First-principles data

C15 Fe2Ti by r²SCAN => net spin moment 1.13 Bohr magnetons per atom
Ni2Ir in I4/mmm by r²SCAN => calculated energy band gap 0.00 eV
InNaSe2 in R-3m, absolute temperature 300 K by r²SCAN => κL 1.9 W/mK, lattice thermal conductivity without isotope scattering 1.9 W/mK, phonon thermal conductivity for a grain size of 100 nm 1.7 W/mK, phonon thermal diffusivity 1.2 mm²/s, isochoric heat capacity per unit volume 1.66 MJ/(m³ K), heat-capacity-weighted anharmonic linewidth (% of frequency) 3.6
K2LiIrF6 in Fm-3m by r²SCAN => E above hull 0.0 meV/atom, atomisation energy per atom 4.14 eV per atom, ρ_calc 4.96 g/cm3, formation energy with SOC -2.581 eV per atom
BiSc4S2 in P2_1/m, As atom occupying a Bi lattice site, 1 out of 4 by HSE => ΔE_sub -1.17 eV
Ag2SbAsS4 in Imma by r²SCAN => As–S nearest-neighbor distance 2.64 Å, Ag–S nearest-neighbor distance 2.70 Å, Sb–S nearest-neighbor distance 2.73 Å
Al3SiCP2N in Cm by GGA-PBEsol => ΔHf -0.36 eV per atom
MnPt2Si in Cmcm by r²SCAN => ε″ (interband, 0.5 eV) 13, ε″ (interband, 0.75 eV) 11, ε″ (interband, 1 eV) 16, ε″ (interband, 1.25 eV) 17, ε″ (interband, 1.5 eV) 17, ε″ (interband, 2 eV) 19
BaFeRhAs2 in I-4m2 by r²SCAN => electron occupation of the 4s subshell per arsenic atom 1.7, centre of gravity of the occupied As 4s states with respect to the Fermi energy -11.69 eV, electron occupation of the 4p subshell per arsenic atom 4.0, centre of gravity of the occupied As 4p states with respect to the Fermi energy -3.79 eV
C10H9BrClNO2 in P21 by r2SCAN+rVV10 => effective mass of holes at 8° to the a-axis 7.9 mₑ, b-axis hole mass mh,b 8.0 mₑ, effective hole mass along a direction tilted 8° from the normal to the a–b plane 28 mₑ
hexagonal lanthanum oxysulfide by r2SCAN+rVV10 => r2SCAN-BTE phonon thermal conductivity at 300 K, maximised over all directions 13.35 W/mK
SrAgAlGe2 in I-4m2 by r²SCAN => ρ_calc 5.72 g/cm3
FeMn in Pmma by r²SCAN => largest magnetic moment from the spin density integrated over an atomic sphere 3.62 μ_B
Lu2SSe2 in Immm, +1% uniaxial deformation along [001] by HSE => calculated Eg (direct) 2.300 eV
IrTh3H4O4 in P4/mmm by r2SCAN+rVV10 => calculated energy band gap 0.00 eV
ZnSiAsP in I2_12_12_1, (001) surface, outermost layer half a layer of As, subsurface ZnSi by r²SCAN => surface energy 1.05 J m-2
ZrAsP in P4/nmm by r²SCAN => reflectivity (450 nm) 52 %, reflectivity (550 nm) 57 %, reflectivity (633 nm) 54 %, reflectivity (650 nm) 53 %
AuBa2As in Fm-3m by HSE (remark: doubtful: it includes the strain energy of another functional's geometry) => ΔHf -1.05 eV per atom
InPdPt2 in P2_1/m by r²SCAN => ε1 at 633 nm -7.9, ε″(633 nm) 18
Zr2N in P4_2/mnm by r²SCAN => average volume per atom 16.1 A^3/atom
Ni3TiHf2 in Pmmn by r²SCAN => average Bader volume per Hf atom 14.4 Å³, average Bader volume per Ti atom 9.7 Å³, average Bader volume per Ni atom 17.5 Å³
tin sesquisulfide in R-3m by LDA => average volume per atom 21.6 A^3/atom [observed: Sn2S3 (Pnma): volume = 23.28 Å³/atom (diffraction)]
TiPuCa2N4 in P2/m by r²SCAN => plutonium site moment 3.52 μ_B, titanium site moment 0.12 μ_B
ZrRu(110)/BaSrTi2O6(100) [perovskite (110)] interface by r2SCAN+rVV10 with HSE06 band edges (remark: this method failed a lab check: a barrier's change between two metals on one substrate) => Schottky barrier height for electrons 0.10 eV, Schottky barrier height for holes 3.21 eV
halite (sodium chloride), electron carriers by r2SCAN+SOC => maximum power factor divided by relaxation time at 300 K 2.7 ×10¹⁰ W/(m K² s), maximum power factor divided by relaxation time at 600 K 7.4 ×10¹⁰ W/(m K² s), maximum power factor divided by relaxation time at 900 K 13 ×10¹⁰ W/(m K² s)
MnNd2BaS5 in I4/mcm by r²SCAN => max. spin moment in a sphere (excl. 4f moments) 3.99 μ_B
NiSe2O5 in C2/c, neutral O vacancy (site 2 of 3), 32-atom cell by HSE => calculated widest DOS gap near the Fermi level EF 2.720 eV, calculated energy gap between occupied and unoccupied states 2.720 eV, total magnetization of the cell 0.000 μ_B, largest single-site spin moment (m_max) 1.774 μ_B
Al10ZnO16 in R3m, Zn-on-Al antisite, Wyckoff position 3a (0, 0, 0.62) by r2SCAN with HSE06 band edges (remark: further charges may be stable) => (0/−1) defect level above the top of the valence band 1.29 eV, (0/−1) defect level below the bottom of the conduction band 5.11 eV
Sr3AuI3 in P21/m by r2SCAN+rVV10 => calculated Eg^SOC 0.11 eV
PdPtAgAl in P4mm by r²SCAN => bulk modulus B0 161 GPa
spinel Sc2ZnO4 by r2SCAN shifted to the HSE06 gap => lowest photon energy with direct absorption coefficient α_dir ≥ 10 μm⁻¹ 6.28 eV, direct optical absorption coefficient α at λ = 589 nm 0.00 per μm, ideal solar cell efficiency for a 0.5 μm thick absorber with direct absorption only 0.0 %
Pd7V in I4/mmm by r²SCAN => plasma energy ħω_p 3.70 eV, vF,rms 2.67 ×10⁵ m/s, electrical resistivity times electron MFP 11.1 ×10⁻¹⁶ Ω m², plasma frequency along the direction where it is lowest 2.90 eV, maximum plasma frequency 4.04 eV, resistivity × MFP along the best axis 9.15 ×10⁻¹⁶ Ω m²